compound & space group & functional & bulk elastic modulus [GPa] & observed \\
\hline
TaNb3Se2 & P4mm & rVV10 & 78 & - \\
Mg2Rh3Si & Cmmm & r2SCAN & 161 & - \\
Sr5LaTe6 & C2/m & r2SCAN+rVV10 & 40 & - \\
Hf4NiP & P4/mcc & r2SCAN & 147 & - \\
PtO2 & R-3m & r2SCAN+rVV10 & 95 & PtO2 (Pa-3): bulk modulus = 314 GPa \\
InGa7As8 & F-43m & r2SCAN & 70 & - \\
Mn3FeSi4 & R3 & r2SCAN & 190 & - \\
Zr3Nb2Ga3 & P6_3/mcm & r2SCAN & 137 & - \\